DFT results

HSE06 run on Co5Pt4Ni (Pmmm) (remark: doubtful: it includes the strain energy of another functional's geometry) finished: heat of formation = -0.32 eV/atom
MACE-MPA-0 (machine-learned potential) run on SmAg₂Ge₂ (I4/mmm, #139), -1% equibiaxial strain in (001) finished: average volume per atom = 20.2 Å^3/atom
r²SCAN run on Ba₈PdIn₂ (C2/m, #12) finished: Fermi-level DOS projected onto Ba 5d orbitals (per eV per Ba atom) = 0.37, Fermi-level DOS projected onto Pd 4d orbitals (per eV per Pd atom) = 0.041, Fermi-level DOS projected onto In 5s orbitals (per eV per In atom) = 0.009, Fermi-level DOS projected onto In 5p orbitals (per eV per In atom) = 0.44
r²SCAN run on Sc₃Ru₂PdGa₃ (P-62m, #189) finished: average volume per atom = 16.8 Å^3/atom
HSE06 run on CaYAgTe₃ (Cmcm, #63) finished: calculated band gap E_g = 1.33 eV
r²SCAN+U run on V₂O₃F (C2, #5) finished: n-type DOS effective mass = 4.9 mₑ, effective density of states for electrons at room temperature = 2.7e+20 cm⁻³, E(next same-spin CB) − E(lowest CB) = 0.02 eV, energy offset to the CBM of the other spin channel = 1.17 eV, hole effective mass = 9.0 mₑ, DOS effective mass m*_DOS (holes) = 9.9 mₑ
r²SCAN+rVV10 run on film of tetragonal SrS₂(100) on monoclinic BiVO₄(11-1), fit 2 finished: work of interfacial separation = 0.983 J/m^2, shortest interfacial contact distance = 2.46 angstrom, dipole potential step across the interface = 0.644 eV
GGA-PBEsol run on LiZnAs (P6₃mc, #186) finished: lowest zone-centre optic mode frequency (negative when imaginary) = 85.51 cm-1
the study of a defect in HSE06 (with r²SCAN+rVV10's lattice and size correction) run on Cu₂Ga₂Te₃S (C2, #5), F at an interstitial site (Fᵢ) finished: donor level below the CBM (HSE06) = 1.47 eV, acceptor transition level of the defect above the valence band maximum (HSE06) = 0.09 eV, distance of the deepest charge transition level from the closer band edge, calculated with HSE06 = 0.09 eV
r²SCAN run on Th₃P₄ (I-43d, #220) finished: ΔE(VB1–VB2) = 0.00 eV
HSE06 run on Suzuki phase Na₆MnCl₈ finished: calculated minimum direct band gap = 5.44 eV
r²SCAN run on La₃ZnO (Cmcm, #63) finished: mass per unit volume = 6.57 g cm⁻³, E_hull (compound itself excluded from the hull) = 39 meV atom⁻¹, cohesive energy of the solid = 4.55 eV/atom, D(E_F) = 0.69 per eV per atom
HSEsol run on 1T-PtS₂ (P-3m1, #164) finished: calculated minimum direct band gap = 1.99 eV
GGA-PBEsol run on CaLaAgGa (F-43m, #216) finished: lowest zone-centre optic mode frequency (negative when imaginary) = 73.99 cm-1
r²SCAN run on Cs4Fe2Mo2O11 (P21/m), (011) surface (remark: perhaps lowered by a distortion) finished: specific surface energy = 0.27 J/m^2
r²SCAN + SOC run on orthorhombic perovskite BaPbO₃ (remark: The undoped crystal's own electrons and holes change the coefficient by 10 μV/K or more up to 10¹⁸ per cm³ at 300 K, up to 10²⁰ at 600 K and up to 10²⁰ at 900 K, and the second set's often at heavier doping and lower temperature too. Those values, of which some even have their sign reversed, hang on the gap, and on giving electrons and holes the same relaxation time. r2SCAN usually makes a gap too narrow. HSE06 gives these bands a gap of 0.49 eV) finished: c-axis electrical conductivity per relaxation time σ/τ of the undoped material at room temperature = 0.016 ×10¹⁸ per Ω m s, c-axis electrical conductivity per relaxation time σ/τ of the undoped material at 600 K = 0.58 ×10¹⁸ per Ω m s, c-axis electrical conductivity per relaxation time σ/τ of the undoped material at 900 K = 2.5 ×10¹⁸ per Ω m s
PBEsol+DMFT run on Fe₃Pd₃PtNi₂ (Cm, #8) finished: largest long-lived d-shell local moment in the paramagnetic state = 2.824 μ_B, largest instantaneous d-shell magnetic moment = 2.968 μ_B
r²SCAN with HSE06 band edges run on TlAlGeS₃ (P2₁/m, #11), S vacancy (V_S), crystallographic site 2e at (0.64, 0.25, 0.4), synthesis conditions most favoring the defect (remark: further charges may be stable) finished: energy of defect formation with the Fermi level at the gap centre = 1.62 eV
HSE06 run on AgMg3(CO3)4 (C2) finished: calculated minimum direct band gap = 1.49 eV
r²SCAN run on IrAsSe (P2₁3, #198) finished: Se 4p orbital occupancy per atom = 4.2, barycentre of the filled part of the Se 4p band referenced to the valence band edge E_v = -3.92 eV
r²SCAN run on Y₂RuGeSi (C2/m, #12) finished: heat of formation = -0.85 eV/atom
HSE06 run on BeScAlSe4 (I-4), on the lattice of BeGaAlSe4 finished: calculated smallest valence-to-conduction band gap at the same k-point = 3.193 eV
r²SCAN run on Sr₂RuH₆ (Fm-3m, #225) finished: electron Fröhlich coupling constant = 2.55, conduction-band polaron binding energy = 100 meV, effective mass of the electron polaron = 1.2 mₑ, mean longitudinal optical phonon energy = 38 meV
r²SCAN run on Ag6ZnIn2 (P42/mnm) finished: Im ε_inter at ħω = 0.5 eV = 64, Im ε_inter at ħω = 0.75 eV = 25, Im ε_inter at ħω = 1 eV = 14, Im ε_inter at ħω = 1.25 eV = 15, Im ε_inter at ħω = 1.5 eV = 16, Im ε_inter at ħω = 2 eV = 9.9
PBEsol+D3(BJ) run on AlN, [0001] axis strained uniaxially by +1% finished: average volume per atom = 10.4 Å^3/atom; vs measured: unstrained AlN (P63mc): volume = 10.43 Å³/atom (diffraction)
r²SCAN run on Sr₇Ir₄O₁₅ (P2₁, #4) finished: net spin moment = 0.00 μB per atom
r²SCAN run on Sr₆YRh(BO₃)₆ (31-42) surface (R-3, #148), Sr (out of Sr₂BO) termination above O, half a plane of O, half a plane of O, SrBO (out of Sr₂BO) and SrB₂O₃, from the bulk band edges finished: surface electron affinity (EA) = 2.04 eV
r²SCAN run on Ba₂ScO₃F (I4mm, #107) finished: longitudinal piezoelectric e constant maximised over direction = 1.27 C/m2, largest longitudinal piezoelectric modulus d = 11.2 pC/N, max. shear d coefficient = 10.4 pC/N, hydrostatic piezoelectric strain coefficient (magnitude) = 5.3 pC/N, effective g_33 along the optimum direction = 90.7 mV m/N, square of the maximum thickness-mode electromechanical coupling factor = 9.2 %
r²SCAN+rVV10 run on P63/mmc Ti(10-10) on Fm-3m CaO(100) finished: shortest interfacial contact distance = 2.06 angstrom, dipole potential step across the interface = 3.37 eV
r²SCAN + SOC run on Ca₂PtSnO₆ (P2₁/c, #14), CB electrons finished: thermoelectric power at 900 K and a carrier density of 1e+18 cm⁻³ = -766 μV K⁻¹, thermoelectric power at 900 K and a carrier density of 1e+19 cm⁻³ = -569 μV K⁻¹, thermoelectric power at 900 K and a carrier density of 1e+20 cm⁻³ = -371 μV K⁻¹, thermoelectric power at 900 K and a carrier density of 1e+21 cm⁻³ = -178 μV K⁻¹
r²SCAN+rVV10 run on KAuZrTe₂Se (P2₁/m, #11) finished: calculated minimum direct band gap with spin-orbit coupling = 0.20 eV
r²SCAN run on Ho₂O₃ (Ia-3, #206), at 600 kelvin finished: frequency below which phonons contribute 50% of κ_L in 100 nm grains = 59 cm-1, frequency below which phonons contribute 90% of κ_L in 100 nm grains = 139 cm-1